TiGe2 (titanium germanide) in Cmcm, no. 63 (non-spin-polarized) was studied in r2SCAN meta-GGA, where its V/N equals 16.1 Å^3/atom. When TiGe2 (Fddd) is measured, the volume is 15.97 Å³/atom (diffraction).
Within PET-MAD-S 1.6 (machine-learned potential), Zn2Cd3SeS4 in Cm is found to have a lowest zone-centre optic mode frequency (negative when imaginary) of 44.72 cm-1.
Within r2SCAN with HSE06 band edges, interstitial Mg (Mg_i) in β-Mg2P2O7 in C2/m, no. 12 (at the allowed chemical potentials that minimize its formation energy) (remark: further charges may be stable) is found to have a formation energy (charge +2, Fermi level at VBM) of -4.70 eV and a formation energy (charge 0, Fermi level at VBM) of 5.18 eV.
Within DFT (PBEsol), GaIn3P3As in Pm, no. 6 is found to have a calculated bandgap energy of 0.22 eV.